Computed values

We ran r²SCAN on IrNbSi2 (#26) and found that its volume is 14.5 Å³/atom.
We ran GGA-PBEsol on AlCu6Zr (#123) and found that its volume is 13.2 Å³/atom.
We ran r²SCAN on CuLaSc2 (#99) and found that its volume is 24.3 Å³/atom.
We ran r²SCAN on Hf4N2PZn (#187) and found that its volume is 15.1 Å³/atom.
We ran r²SCAN on Ir5Mn (#8) and found that its volume is 14.1 Å³/atom.
When C14 Os2Y is calculated with vdW-DF3-opt2, the volume is 17.8 Å³/atom.
We ran HSE on D022 NbAl3 (I4/mmm) and found that its volume is 15.7 Å³/atom.
We ran r²SCAN on Nb2MoNi (Fm-3m) and found that its volume is 15.6 Å³/atom.
When CaIr3Ti2 (#123) is calculated with GGA-PBEsol, the volume is 16.2 Å³/atom.
When Ga4RhZr (#63) is calculated with r²SCAN, the volume is 16.6 Å³/atom.
When Br2La2Rh (#164) is calculated with r2SCAN+D4, the volume is 31.4 Å³/atom.
We ran SevenNet-0 (machine-learned potential) on Zr2O (P42/mnm) (remark: doubtful: it relaxed to a cell whose proportions differ from the given one's by over 8%) and found that its volume is 16.7 Å³/atom.
When WC-type ZrSe (P-6m2) is calculated with r²SCAN, the volume is 20.1 Å³/atom.
We ran r²SCAN on post-perovskite MgGeO3 (Cmcm) and found that its volume is 9.1 Å³/atom. In experiments on MgGeO3 (C2/c), the volume is 10.88 Å³/atom (293 K, diffraction).
When Ag3Al2O6Sc (#12) is calculated with BEEF-vdW, the volume is 12.4 Å³/atom.
When FeLiSe2 (#122) is calculated with MACE-MPA-0 (machine-learned potential) (remark: not the ground state), the volume is 22.9 Å³/atom.